Computed values

Within r²SCAN, Ca2CuIrN2 (Pmmm) is found to have a formation enthalpy of -0.70 eV/atom.
Within r²SCAN, the (110) surface of RhCu3Be4 (Im-3m) is found to have a surface energy per unit area of 1.93 J/m².
BaMg2(AsO4)2 (R-3) was studied in r²SCAN, where its calculated direct band gap equals 4.58 eV.
Within r²SCAN, Ni2PdS4 (Cmmm) (under 6 GPa pressure) is found to have a lowest ω_opt(Γ) (< 0 if imaginary) of 102.3 cm-1.
Fe8Co2Rh (C2/m) was studied in r²SCAN, where its saturation magnetization equals 2.38 T and its spin polarization at the Fermi level equals -29 %.
ScGa2Al (P4/mmm) was studied in r²SCAN, where its real part ε1 of the complex permittivity for 633 nm light equals 7.1 and its Im(ε) at 633 nm equals 44.
CsRbCdI4 (P21/m) was studied in r2SCAN+rVV10, where its Cs 5p electron count per atom (filled states) equals 6.0, its occupied Cs 5p band center relative to the valence band maximum equals -7.43 eV, its Rb 4p electron count per atom (filled states) equals 6.0, its occupied Rb 4p band center relative to the valence band maximum equals -9.98 eV, its Cd 4d electron count per atom (filled states) equals 10 and its occupied Cd 4d band center relative to the valence band maximum equals -7.69 eV.
Zn4MnTe5 (Cm) was studied in r2SCAN+rVV10 and PBEsol+U, where its ε_inf equals 8.56, its ionic dielectric constant equals 2.41, its index of refraction equals 2.92, its optical birefringence equals 0.011, its R (below Eg) equals 0.241 and its electronic polarizability volume equals 49.0 Å³ per formula unit.
Within r²SCAN, ThPt (Cmcm) is found to have an avg. Bader charge (Th) of 1.81 e and an avg. Bader charge (Pt) of -1.81 e.
Within r2SCAN+U shifted to the HSE06 gap, CrSnF4 (I41md) is found to have an E_onset (direct absorption, α = 1/μm) of 3.52 eV, a calculated E_onset − Eg of 0.05 eV, an E_onset (direct absorption, α = 10/μm) of 3.66 eV, a coefficient of direct absorption for 589 nm light of 0.00 per μm and an ideal solar cell efficiency η (thickness L = 0.5 μm, direct absorption) of 1.1 %.
Within r²SCAN, SiB20P20 (P1) is found to have an average volume per atom of 11.8 Å3/atom.
Within HSE, RbNa4Cu3F12 (Im-3) is found to have a calculated bandgap energy of 0.00 eV.
AgCrF4 (10-1) (P21/c) (terminated by F over F and AgCr, from the bulk band edges) was studied in r2SCAN+U, where its valence band maximum below the vacuum level equals 6.47 eV.
orthorhombic tungsten diphosphide (+2.4% shear deformation between [100] and [001]) was studied in HSE, where its calculated bandgap energy equals 0.00 eV. Experimentally, unstrained WP2 (Cmc21) has a band gap of 0 eV (a metal, no gap).
Ni2CoSe4 (Cm) was studied in r²SCAN, where its Curie temperature equals 162 K and its magnetic transition temperature from mean-field theory (MFT) equals 235 K.
In3Au6BiSb2 (Cm) was studied in MVS, where its density of states N(E) averaged over approximately EF ± 0.4 eV equals 0.344 states/eV per atom.